DFT results

| compound | symmetry | system | expt. | functional | remark | result |
|---|---|---|---|---|---|---|
| IrPdTi2La | I4mm, #107 | - | - | HSE06 | without LO-TO splitting | ω_max(Γ) 276 cm-1 |
| NbRuCo2 | P4/mmm | on the lattice of VRuCo2 | - | PBEsol | - | calculated energy gap 0.00 eV |
| Na2AmO5B | Cmcm, #63 | - | - | r2SCAN | - | conduction-band density-of-states effective mass 14 m0; CB effective density of states at 300 K 1.4e+21 cm⁻³; separation between the lowest conduction band and the next one of the same spin 0.03 eV; effective mass (holes) 5.8 m0; hole DOS effective mass 5.5 m0; effective density of states for holes at T = 300 K 3.2e+20 cm⁻³ |
| zinc pyrovanadate | P-1, #2 | - | - | r²SCAN shifted to the HSE06 gap | - | photon energy hν at the 1 per micron onset of direct absorption 3.80 eV; calculated E_onset − Eg 0.13 eV; photon energy hν at the 10 per micron onset of direct absorption 3.91 eV; coefficient of direct absorption for 589 nm light 0.00 per μm; theoretical maximum power conversion efficiency of a 0.5 μm thick solar cell from direct absorption 0.2 % |
| ordered GeS0.75Se0.25 | I4/mmm, #139 | - | - | r²SCAN+SOC | - | volume per atom 20.3 Å³/atom |
| Ba2GeS4 | P2_1/m, #11 | mobile electrons | - | HSE06 with spin–orbit coupling | - | peak relaxation-time-normalized power factor at 600 K 16 ×10¹⁰ W/(m K² s); peak relaxation-time-normalized power factor at 900 K 24 ×10¹⁰ W/(m K² s) |
| non-crystalline Al25Hf12.5O62.5 (at.%) | - | Cl substituting for O, mean over sites | - | HSE06 | this method missed its lab check; a learned potential made the glass; only 2 of 6 sites gave a value | vertical charge transition level above the VBM, charge 0 to +1 3.10 eV; vertical charge transition level below the CBM, charge 0 to +1 2.84 eV; vertical charge transition level above the VBM, charge 0 to -1 6.05 eV; vertical charge transition level below the CBM, charge 0 to -1 -0.12 eV; vertical charge transition level above the VBM, charge -1 to 0 3.41 eV; vertical charge transition level below the CBM, charge -1 to 0 2.52 eV |
| RhCaAsF | P4/nmm, #129 | - | - | r2SCAN | - | reflectance dip wavelength 410 nm; reflectance at the dip 27 % |
| GaZnTi(11-20) | P-6m2, #187 | 16.7 Å film | - | PBEsol | - | calculated energy gap 0.00 eV |
| CuPt-type In0.5Al0.5P | - | - | In0.5Al0.5P (zincblende random alloy, F-43m): smallest direct gap 2.6 eV (film, low-temperature optical absorption) | HSE06 | - | calculated energy gap 2.06 eV |
| zinc diselenite | Pbcn, #60 | Zn self-interstitial, in equilibrium with the phases into which the crystal would decompose | - | r²SCAN with HSE06 band edges | further charges may be stable | defect formation energy with EF halfway between the VBM and CBM 3.42 eV |
| orthorhombic Hf3AlN(010)/cubic Li2Te(110) junction | - | - | - | r²SCAN+rVV10 | - | shortest nearest-neighbor distance across the interface 2.97 Å; potential step due to the interface dipole 0.77 eV |
| hexagonal lanthanum sesquioxide | - | complex of Sr substituting for La and a La monovacancy | - | r2SCAN | the host may rearrange around Sr_La–v_La(-2); the host may rearrange around v_La(-1) | Eb ((Sr_La–V_La)^-2 from Sr_La^-1 + V_La^-1, positive means attraction) 0.17 eV |
| MoInO4 | C2/c, #15 | - | - | r²SCAN+U | - | Vzz at the In nucleus -7.12 ×10²¹ V/m²; indium electric field gradient (EFG) asymmetry parameter 0.64; In quadrupolar coupling constant CQ (absolute value) 133 MHz; position of the highest-frequency peak in the indium NQR spectrum 21.4 MHz; Vzz at the Mo nucleus -3.22 ×10²¹ V/m²; molybdenum electric field gradient (EFG) asymmetry parameter 0.50 |
| Cd2PdB2F14 | P-3, #147 | - | - | HSE06 | - | calculated lowest direct bandgap 4.38 eV; calculated E_gap with SO coupling 4.34 eV |
| AlGa2Te3 | C2/m, #12 | - | - | r²SCAN+rVV10 shifted to the HSE06 gap | - | calculated E_onset − Eg 0.19 eV; photon energy hν at the 10 per micron onset of direct absorption 2.86 eV; coefficient of direct absorption for 589 nm light 0.87 per μm; theoretical maximum power conversion efficiency of a 0.5 μm thick solar cell from direct absorption 18.0 % |
| Zn3SeS2 | Cc | - | - | r2SCAN | - | rms displacement of S along the a axis at 298 K 0.091 Å; root-mean-square displacement of sulfur atoms along b at 298 K 0.091 Å; rms vibrational amplitude of sulfur in the c direction at 298 K 0.093 Å |
| InY2SbO7 | Imma, #74 | - | - | r2SCAN | - | volume per atom 12.9 Å³/atom |
| WS2 monolayer/Cr(110) interface | - | - | - | r²SCAN+rVV10 with HSE06 band edges | this method failed a lab check: a barrier's change between two contacts, against spectra | n-type barrier height 0.838 eV; p-type barrier height 1.228 eV |
| AgPt3Zr8 | P4/mmm, #123 | - | - | r2SCAN | - | small-sphere absorption in water over the 400–700 nm range 13 μm²/μm³; small-sphere absorption in water over the 700–1350 nm range 4.1 μm²/μm³ |
| CuBa2O2F2 | I4/mmm, #139 | - | - | PBEsol+DMFT | - | maximum long-time d-shell magnetic moment in the paramagnetic phase 0.782 μ_B; maximum equal-time d-shell moment 0.911 μ_B |
| YPSe4 | P-1 | at 1 GPa | - | MACE-MPA-0+D3(BJ) (machine-learned potential) | without LO-TO splitting | ω_max(Γ) 430 cm-1 |
| Ba5Bi3O | I4/mcm | - | - | HSE06 | the magnetic order is undecided | maximum local moment m_max 0.21 μ_B; saturation magnetization 0.00 T |
| potassium tetraselenoantimonate | R3c, #161 | mobile electrons | - | HSE06 with spin–orbit coupling | - | peak relaxation-time-normalized power factor at 300 K 3.3 ×10¹⁰ W/(m K² s); peak relaxation-time-normalized power factor at 600 K 8.1 ×10¹⁰ W/(m K² s); peak relaxation-time-normalized power factor at 900 K 12 ×10¹⁰ W/(m K² s) |